Formula	Space group	Case	observed	Theory	Remark	Result
MnPt3O8	P2/m	-	-	Boltzmann equation in r²SCAN	without scattering by spins	κ_L anisotropy (max/min) at 300 K from the r²SCAN phonon BTE 3.69; minimum over directions of the lattice thermal conductivity κ_l at 300 K from r2SCAN Boltzmann transport 15.49 W/mK; mean phonon thermal conductivity at 300 K calculated with the r2SCAN functional 32.5 W/mK
monoclinic Ba1 Ga2 Mg3	C2/m, no. 12	-	-	r²SCAN+SOC	-	mean density of states in a window of roughly ±0.4 eV centred on E_F 0.435 states/eV per atom
rhombohedral In1 Mg2 O6 Sb1	R3, no. 146	-	-	HSE06 hybrid DFT	-	magnetic moment per atom 0.00 μ_B/atom
RbLiBr2	Immm	+1.5% uniaxial strain along [100]	unstrained RbLiBr2 (Cmcm): volume = 31.56 Å³/atom (diffraction)	r2SCAN meta-GGA	-	atomic volume 31.8 Å^3/atom
Bi3TiNbO9	I4mm	-	-	r²SCAN shifted to the HSE06 gap+SOC	-	photon energy at which the direct absorption coefficient reaches 1 μm⁻¹ 3.55 eV; calculated absorption edge offset above E_g 0.75 eV; photon energy at which the direct absorption coefficient reaches 10 μm⁻¹ 3.98 eV; direct absorption coefficient at 589 nm 0.00 per μm; ideal solar cell efficiency for a 0.5 μm thick absorber with direct absorption only 0.8 %
monoclinic Ag1 Al2 Zn6	C2/m, no. 12	-	-	r2SCAN meta-GGA	-	N_4d(E_F) of Ag in states/(eV·Ag atom) 0.041; N_3d(E_F) of Zn in states/(eV·Zn atom) 0.006; N_3p(E_F) of Al in states/(eV·Al atom) 0.33
orthorhombic As1 Cs1 In2 Sb1	Pmmn, no. 59	spin-orbit: if heavy	-	the Boltzmann equation for a metal (r²SCAN, scaled by Ziman's formula, with PBEsol's spin-orbit correction)	-	electrical resistivity due to phonon scattering at 77 K in the Ziman approximation, using r2SCAN with any correction for spin-orbit interaction 10.96 μΩ cm
cubic Pa1 Rb1 S3	Pm-3m, no. 221	Cl_S center, in the growth environment that most promotes this defect	-	r²SCAN+rVV10 with HSE06 band edges	-	formation energy in the +1 charge state with the Fermi level at the valence band maximum -0.56 eV; formation energy in the 0 charge state with the Fermi level at the valence band maximum 1.04 eV
hexagonal Sb1 Sc2 Te1	P6_3/mmc, no. 194	-	-	r2SCAN meta-GGA	-	D_calc 5.51 g/cm3; signed distance to the hull of all other phases (positive above) -13 meV atom⁻¹; crystal binding energy relative to isolated atoms 4.49 eV/atom; density of states at the Fermi energy 0.63 per eV per atom
trigonal Ge2 Se3 Sn1	P3m1, no. 156	-	-	r²SCAN+rVV10	without LO-TO splitting	top zone-centre optical mode 202 cm-1
CaMg2Bi2(0001)/BaSnO3(110) junction	-	-	-	r²SCAN+rVV10	-	work of separation 1.31 J/m2; shortest nearest-neighbor distance across the interface 1.90 Å
CrVO4	C2/m	-	-	r²SCAN+U	-	electron DOS mass m_de 4.9 m_e; electron effective density of states (Nc) at 300 K 2.8e+20 cm^-3; energy separation to the next conduction band of the same spin 0.17 eV; absolute energy difference between the majority- and minority-spin conduction band edges 0.16 eV; effective mass of a hole (m*_h) 1.2 m_e; density-of-states mass m_d* for holes 1.3 m_e
tetragonal Bi1 Cu3 Se4	I-42m, no. 121	-	-	SevenNet-0 (machine-learned potential)	-	atomic volume 24.1 Å^3/atom
trigonal In1 N3 Sc1 Y1	P3m1, no. 156	-	-	DFT (PBEsol)	-	B_0 185 GPa
Mg3PdAu2Ga3	P-62m	-	-	r2SCAN meta-GGA	-	N_4d(E_F) of Pd in states/(eV·Pd atom) 0.20; N_5d(E_F) of Au in states/(eV·Au atom) 0.069; N_4s(E_F) of Ga in states/(eV·Ga atom) 0.090; N_4p(E_F) of Ga in states/(eV·Ga atom) 0.55
NaLiHgTe2	C2/m	-	-	r²SCAN+rVV10	-	electron DOS mass m_de 0.25 m_e; electron effective density of states (Nc) at 300 K 3.2e+18 cm^-3; spacing of the two lowest CBs 0.86 eV; effective mass of a hole (m*_h) 0.44 m_e; density-of-states mass m_d* for holes 0.81 m_e; valence band effective density of states N_v at 300 K 1.8e+19 cm^-3
VCr3Al2	P4mm	-	-	r2SCAN meta-GGA	-	site-resolved magnetic moment (V) -1.42 μB
rhombohedral Ge1 Mn3 Zr2	R-3m, no. 166	-	-	r2SCAN meta-GGA	-	D_calc 7.04 g/cm3; signed distance to the hull of all other phases (positive above) 98 meV atom⁻¹; crystal binding energy relative to isolated atoms 4.50 eV/atom; density of states at the Fermi energy 0.74 per eV per atom
FeP4	P21/c	-	-	r²SCAN+SOC	-	VB spin splitting 0.00 meV; valence-band spin-splitting coefficient α 0.00 eV Å; spin-orbit-induced spin splitting in the conduction band 0.00 meV; spin-splitting strength α in the conduction band 0.00 eV Å
cubic Fe1 O6 Pb2 Ti1	Fm-3m, no. 225	-	-	r2SCAN meta-GGA	-	ΔE_f -1.92 eV/atom
trigonal K1 Mo2 O8 Pu1	P-3m1, no. 164	-	-	r²SCAN+U	-	magnitude of the Pu spin magnetic moment with spin-orbit coupling 4.22 μB; net spin magnetic moment including spin–orbit interaction 4.86 μB per formula unit
SrAl(PO4)2	P-3m1	-	-	r2SCAN meta-GGA	-	bandwidth of hyperbolic dispersion 0.00 eV; mean imaginary part of the interband dielectric function from 800 to 2500 nm 1.5
hexagonal Al3 Ca3 Ni1 Sn2	P-62m, no. 189	-	-	r2SCAN meta-GGA	-	size of the Ni NMR quadrupolar coupling C_Q 13.1 MHz; highest Ni NQR frequency 6.53 MHz; V_zz at the Al nucleus -1.58 ×10²¹ V/m²; η_Q(Al) 0.02; size of the Al NMR quadrupolar coupling C_Q 5.61 MHz; highest Al NQR frequency 1.68 MHz
hexagonal Al1 Ca1 Ni3 Zn1	P-6m2, no. 187	-	-	r2SCAN meta-GGA	-	ΔE_f -0.35 eV/atom
pyrochlore Sc2Ge2O7	-	holes	-	HSE06+SOC	-	peak thermoelectric power factor per relaxation time at 300 K 41 ×10¹⁰ W/(m K² s); peak thermoelectric power factor per relaxation time at 600 K 62 ×10¹⁰ W/(m K² s); peak thermoelectric power factor per relaxation time at 900 K 67 ×10¹⁰ W/(m K² s)
tetragonal Cu1 Sb3 Zr2	P-4m2, no. 115	-	-	DFT (PBEsol)	-	D_calc 7.90 g/cm3; signed distance to the hull of all other phases (positive above) 69 meV atom⁻¹; density of states at the Fermi energy 0.60 per eV per atom
CuZn2InSe4	I-42m	-	-	HSE06 hybrid DFT	-	highest zone-centre vibrational wavenumber from HSE06, excluding the LO shift 219 cm-1; absolute Raman efficiency of the dominant line in the 150 to 450 cm⁻¹ window at the HSE06 level 2002.4 10⁻⁹ per cm and steradian; HSE06 Raman efficiency summed over all non-longitudinal modes between 150 and 450 cm⁻¹ 3739.2 10⁻⁹ per cm and steradian; HSE06 peak area of the strongest Raman mode in the 150–450 cm⁻¹ region, normalized to the area of the entire spectrum 50 %; HSE06 phonon frequency ω of the strongest Raman-active mode with 150 < ω < 450 cm⁻¹ 171 cm-1
kesterite Ag2ZnGeS4	I-4	-	-	r2SCAN meta-GGA	signs depend on the cell's orientation	ionic contribution to the Pockels coefficient r41 -1.37 pm/V; ionic contribution to the Pockels coefficient r63 -1.30 pm/V; ionic contribution to the Pockels coefficient r51 0.27 pm/V; ionic contribution to the Pockels coefficient r13 -0.09 pm/V
orthorhombic Ge1 Si1 Ti1	Fdd2, no. 43	-	-	r2SCAN meta-GGA	-	average net Bader charge per Ti atom 1.27 e; average net Bader charge per Ge atom -0.67 e; average net Bader charge per Si atom -0.59 e
monoclinic Al4 C2 Si1	Pm, no. 6	-	-	r2SCAN meta-GGA	-	D_calc 2.87 g/cm3; signed distance to the hull of all other phases (positive above) 84 meV atom⁻¹; crystal binding energy relative to isolated atoms 4.97 eV/atom; density of states at the Fermi energy 0.16 per eV per atom
rhombohedral Ba3 Bi2	R-3c, no. 167	-	-	r²SCAN+rVV10	-	ΔE_f -1.07 eV/atom
tetragonal Ca1 Cu1 Mg30 O32	P4/mmm, no. 123	at T = 300 K	-	r2SCAN meta-GGA	-	a-axis lattice thermal conductivity 25 W/mK; b-axis lattice thermal conductivity 25 W/mK; κ_L,c 27 W/mK